{"compound": "NaTlB2Cl8", "space_group": "R-3", "method": "r2SCAN+rVV10", "computed band gap [eV]": 5.8}
{"compound": "Ca2Ir4ZnGa3", "space_group": "P-4m2", "method": "DFT (r2SCAN)", "states at the Fermi level [per eV per atom]": 0.36}
{"compound": "Sc6GaS4", "space_group": "Cmcm", "method": "DFT (r2SCAN)", "field gradient Vzz (Ga) [×10²¹ V/m²]": -2.88, "field gradient's asymmetry (Ga)": 0.94, "quadrupole coupling size (Ga) [MHz]": 11.9, "highest NQR line (Ga) [MHz]": 6.77}
{"compound": "CoNi6Cu", "space_group": "P4/mmm", "system": "Zn substituting for Ni (next to 4 Co and 8 Ni), 1 in 24", "method": "N12", "remark": "doubtful: it includes the strain energy of another functional's geometry", "substitution energy [eV]": -0.4}
{"compound": "VCoGa", "space_group": "P63/mmc", "method": "DFT (r2SCAN)", "states at the Fermi level per eV per atom of its element (V 3d)": 0.95, "states at the Fermi level per eV per atom of its element (Co 3d)": 0.66, "states at the Fermi level per eV per atom of its element (Ga 4s)": 0.005, "states at the Fermi level per eV per atom of its element (Ga 4p)": 0.13}
{"compound": "B2 ThAs", "method": "DFT (r2SCAN)", "interband ε2 (0.5 eV)": 7.0, "interband ε2 (0.75 eV)": 9.2, "interband ε2 (1 eV)": 12, "interband ε2 (1.25 eV)": 14, "interband ε2 (1.5 eV)": 14, "interband ε2 (2 eV)": 7.7}
{"compound": "CuAsSe", "space_group": "P-3m1", "method": "DFT (r2SCAN)", "states at the Fermi level [per eV per atom]": 0.28}
{"compound": "GaSnSe2", "space_group": "I4/mcm", "method": "r2SCAN+rVV10", "elastic constant (C11) [GPa]": 68.3, "elastic constant (C12) [GPa]": 32.4, "elastic constant (C13) [GPa]": 18.0, "elastic constant (C33) [GPa]": 89.2, "elastic constant (C44) [GPa]": 10.9, "elastic constant (C66) [GPa]": 8.2}
{"compound": "VRhPt4", "space_group": "Cmc21", "method": "DFT (r2SCAN)", "elastic constant (C11) [GPa]": 344, "elastic constant (C12) [GPa]": 199, "elastic constant (C13) [GPa]": 203, "elastic constant (C22) [GPa]": 356, "elastic constant (C23) [GPa]": 185, "elastic constant (C33) [GPa]": 368}
{"compound": "UO3", "space_group": "P4/mbm", "method": "hybrid DFT (HSE06)", "computed least direct gap [eV]": 3.94, "density [g/cm³]": 6.53, "lab value": "UO3 (P21): band gap 2.17 eV (experimental value quoted from Idriss); UO3 (UO3(I), hexagonal, P-3m1): density 8.34 g/cm³ (calculated from X-ray cell, X-ray diffraction)"}
{"compound": "CsBe4As3", "space_group": "P4/mmm", "system": "-3% uniaxial strain along [001]", "method": "mBEEF", "volume [Å³ per atom]": 19}
{"compound": "Li4AlRuO6", "space_group": "C2", "method": "DFT (r2SCAN)", "mean spins with what they induce (Ru) [μB]": 3}
{"compound": "a-Ge5Sb6Se76Sn13", "method": "r2SCAN+rVV10", "remark": "a learned potential made the glass", "harmonic heat capacity (500 K) [J/(g K)]": 0.284, "harmonic heat capacity (600 K) [J/(g K)]": 0.285}
{"compound": "CdGaSbTe", "space_group": "R3m", "method": "r2SCAN+rVV10 shifted to the HSE06 gap", "computed onset above band gap [eV]": 0.07, "onset of direct absorption at 10 per μm [eV]": 2.10, "direct absorption at 589 nm [per μm]": 10, "efficiency of an ideal solar cell 0.5 μm thick by direct absorption [%]": 21.3}
{"compound": "C5H5BrN2", "space_group": "P21/c", "method": "hybrid DFT (HSE06)", "computed least direct gap [eV]": 4.16, "computed band gap with spin-orbit coupling [eV]": 4.14}
{"compound": "Fr2LiCmBr6", "space_group": "Fm-3m", "method": "hybrid DFT (HSE06)", "computed least direct gap [eV]": 5.27, "computed band gap with spin-orbit coupling [eV]": 4.95}